{"compound": "La7IrPt4", "space_group": "Cm", "method": "DFT (r2SCAN)", "density of states at the Fermi level [per eV per atom]": 0.69}
{"compound": "amorphous TiO2/SiGe", "method": "r2SCAN with hybrid band edges", "remark": "a learned potential made the glass; this method failed its lab check", "valence-band offset ΔE_v (barrier for holes) [eV]": 3.253}
{"compound": "La2IrTe", "space_group": "R-3m", "method": "r2SCAN+rVV10", "formation energy from the elements [eV atom⁻¹]": -1.29}
{"compound": "LaCuO2", "space_group": "Pmma", "method": "vdW-DF2", "average volume per atom [Å^3/atom]": 17.4, "experiment": "LaCuO2 (R-3m): volume = 18.10 Å³/atom (diffraction)"}
{"compound": "Ca2Pt3Sn", "space_group": "R-3m", "system": "119Sn Mössbauer spectrum", "method": "DFT (r2SCAN)", "isomer shift at Sn nuclei (CaSnO3 or SnO2 standard) [mm/s]": 1.46, "QS(Sn) [mm/s]": 0.12, "V_zz(Sn) [×10²¹ V/m²]": -1.46, "η_Q(Sn)": 0.00}
{"compound": "Ag2ZnTiS3Te", "space_group": "Cm", "method": "r2SCAN+rVV10", "remark": "doubtful: it includes the strain energy of another functional's geometry", "formation energy from the elements [eV atom⁻¹]": -0.70}
{"compound": "K3Na2SnP3", "space_group": "Cmce", "system": "vacancy on the Sn sublattice (V_Sn), at the allowed chemical potentials that minimize its formation energy", "method": "r2SCAN+rVV10 with HSE06 band edges", "remark": "further charges may be stable", "ΔE_f(q = +4) with the Fermi energy at the VBM [eV]": 0.75, "ΔE_f(q = +3) with the Fermi energy at the VBM [eV]": 0.15, "ΔE_f(q = +2) with the Fermi energy at the VBM [eV]": -0.11, "ΔE_f(q = +1) with the Fermi energy at the VBM [eV]": 0.41, "ΔE_f(q = 0) with the Fermi energy at the VBM [eV]": 1.27, "ΔE_f(q = -1) with the Fermi energy at the VBM [eV]": 4.00}
{"compound": "AgCuPSe4", "space_group": "I-4", "system": "temperature: 300 K", "method": "r2SCAN+rVV10", "median free path ℓ of the phonons that carry heat [nm]": 11, "median heat-carrier speed [km/s]": 1.5, "median lifetime of heat-carrying phonons [ps]": 7.1}
{"compound": "Ba3Pt2ZrO9", "space_group": "P63/mmc", "method": "DFT (r2SCAN)", "root-mean-square displacement of Ba along one axis at 0 K [angstrom]": 0.038, "root-mean-square displacement of Pt along one axis at 0 K [angstrom]": 0.025, "root-mean-square displacement of Zr along one axis at 0 K [angstrom]": 0.031, "root-mean-square displacement of O along one axis at 0 K [angstrom]": 0.059}
{"compound": "I-42d MgGeAs2(100) on I-42d MgGeP2(001), fit 4", "method": "r2SCAN+rVV10 with HSE06 band edges", "remark": "not checked against measurements", "barrier height for holes going from the film to the substrate [eV]": 0.33, "barrier height for electrons going from the substrate to the film [eV]": -0.24}
{"compound": "KCuZrS3", "space_group": "Cmcm", "system": "Mg on Cu's site, in the growth that favours it most", "method": "r2SCAN with HSE06 band edges", "formation energy for E_F in the middle of the band gap [eV]": 0.23}
{"compound": "NbMnSi", "space_group": "P4/nmm", "method": "DFT (r2SCAN)", "unscreened free-carrier plasma energy ħω_p [eV]": 3.75, "unscreened plasma energy (minimum over polarisation directions) [eV]": 3.67, "lowest plasmon excitation energy [eV]": 19.99, "solar energy absorption of an opaque layer [%]": 43, "visible light transmission (VLT) through a 10 nm film [%]": 21, "width of the photon-energy range with hyperbolic dispersion [eV]": 0.00}